Simulation summary

With r2SCAN, we obtain for MoZrO₅ (No. 14) a volume per atom of 12.9 Å³ per atom.
Calculations on Na₂Mg₂(C₂O₄)₃·2H₂O (No. 14) with r2SCAN+rVV10 yield a volume per atom of 10.8 Å³ per atom. In the lab, Na2Mg2(C2O4)3·2H2O (P21/c) shows a volume of 11.31 Å³/atom (290 K, diffraction).